DFT results

According to a learned potential, quasi-harmonic to first order, on a structure that the potential relaxed and DFT didn't, B2C2Lu (space group P4/mbm) has a direction-averaged linear CTE at 300 K (MLIP) of 6.0 ×10⁻⁶ K⁻¹, a mean linear thermal expansion coefficient from 300 to 1000 K predicted by a machine-learning potential of 7.5 ×10⁻⁶ K⁻¹, a thermodynamic Grüneisen parameter at 300 K computed with a machine-learned interatomic potential of 1.25, a (∂P/∂T)_V at 300 K from a machine-learned interatomic potential of 3.05 MPa/K, an a-axis CTE at 300 K (MLIP) of 1.7 ×10⁻⁶ K⁻¹ and a linear thermal expansivity parallel to b at T = 300 K (machine-learned force field) of 1.7 ×10⁻⁶ K⁻¹. According to HSE06, BaN6 (space group R-3m) has a theoretical minimum direct band gap of 5.29 eV, a density of 2.85 g/cc and an E_compound − E_competing phases of 155 meV atom⁻¹. Measurements on BaN6 (P21/m) find a density of 3.22 g/cm³. According to r2SCAN, MnFe3B (space group Amm2) has a density of 7.41 g/cc, an E_compound − E_competing phases of 56 meV atom⁻¹, an atomization energy per atom of 4.81 eV/atom and a density of states at the Fermi level of 0.48 per eV per atom. At the HSE06 level, BaCuFSe (space group Cmme) shows a mean atomic volume of 23 A^3/atom. At the PBEsol level, rock-salt KBr (space group Fm-3m) shows a K_0 of 16 GPa. In experiments on KBr (Fm-3m), the bulk modulus is 14.8 GPa. At the r2SCAN level, F6K2MnV (space group Fm-3m) shows a shear modulus μ of 33 GPa and an elastic modulus (E) of 86 GPa. According to PBE, NaAlSi (space group P63/mmc) has a mean atomic volume of 24 A^3/atom. In experiments on NaAlSi (P4/nmm), the volume is 21.03 Å³/atom (diffraction). According to PET-OMat-S (machine-learned potential), AlCuPt (space group P3m1) has a lowest q = 0 optical phonon frequency ν_opt (minus sign if imaginary) of 87.09 cm⁻¹. According to PBE, GaLi2Rh (space group F-43m) has a shear modulus μ of 34 GPa and an elastic modulus (E) of 90 GPa. At the MS2 level, B1 PSc shows a mean atomic volume of 19 A^3/atom. In experiments on it, the volume is 18.74 Å³/atom (diffraction). At the PBE level, rocksalt SSr (space group Fm-3m) shows a theoretical minimum direct band gap of 2.982 eV. Experiment gives SSr (Fm-3m) a smallest direct gap of 4.83 eV (NaCl type, single crystal, 2 K, direct gap at X point). According to r2SCAN, a neutral Y-on-Sc antisite defect (site 1 of 3) in N3Sc2Y (space group P2/m) (pure-element reservoirs, 24-atom supercell) has an E_form of 0.4 eV. At the PBEsol level, AlB2-type B2V shows a K_0 of 299 GPa. Experiment gives it a bulk modulus of 322 GPa. At the r2SCAN+rVV10, from the optical spectrum level, Hf2HgB2Te (space group P-3m1) shows a Drude plasma energy ħω_p of 4.44 eV. According to r2SCAN, Bi2KS4Tl (space group P2/m) has a m*_DOS,e of 0.25 m_0, a m*_e along the lightest axis of 0.19 m_0, a maximum directional electron effective mass of 0.46 m_0, a splitting between the lowest and next conduction bands at the conduction band minimum of 0.58 eV, a m*_DOS,h of 0.26 m_0 and a m_h* along the lightest direction of 0.26 m_0. At the PBEsol level, Heusler Pt2ScSn shows a magnetization M of 0.0 μB per atom. At the r2SCAN+rVV10 level, BaIrP (space group P213) shows a magnetization M of 0.0 μB per atom. According to PBEsol, Al2O4Zn spinel (space group Fd-3m) has a Poisson's ratio (Voigt–Reuss–Hill average) of 0.283, a longitudinal sound velocity v_l (polycrystalline) of 8.620 km s⁻¹, a transverse elastic wave velocity in the polycrystal of 4.741 km s⁻¹ and a Debye temperature (elastic) of 743.3 K. According to r2SCAN+rVV10, CuTe6Th2 (space group Pm) has a density of 7.65 g/cc, an E_compound − E_competing phases of 17 meV atom⁻¹, an atomization energy per atom of 4.56 eV/atom and a density of states at the Fermi level of 0.10 per eV per atom. At the the learned potential PET-MAD level, RbK4AlO4 (space group Pmmn) shows a relative energy ΔE of the lowest-energy competitor found (crystal = 0, both optimised only with a machine-learning force field) of -33 meV atom⁻¹. According to r2SCAN, Be2Si2TiV (space group P-3m1) has a density of 4.01 g/cc, an E_compound − E_competing phases of 136 meV atom⁻¹, an atomization energy per atom of 4.76 eV/atom and a density of states at the Fermi level of 0.42 per eV per atom. At the VASP (PBEsol) level, InP, doped with 10^18.5 cm⁻³ Zn, grown at 480 °C with anion share 0.8 shows a log10 of the free hole concentration p in cm⁻³ of 18.43, a log10 of the compensating charge density in cm⁻³ of 13.88, a log10 dopant solubility [cm^-3] of 17.97 and a dopant chemical potential relative to saturation of 0.118 eV. At the phonons alone in PBEsol, at 300 K level, Hf2Hg (space group I4/mmm) shows an electron mean free path λ (300 K) of 2.8 nm. At the PET-OMAD-S (machine-learned potential) level, PtPd2Ni3Si3 (space group Amm2) shows a mean atomic volume of 12 A^3/atom.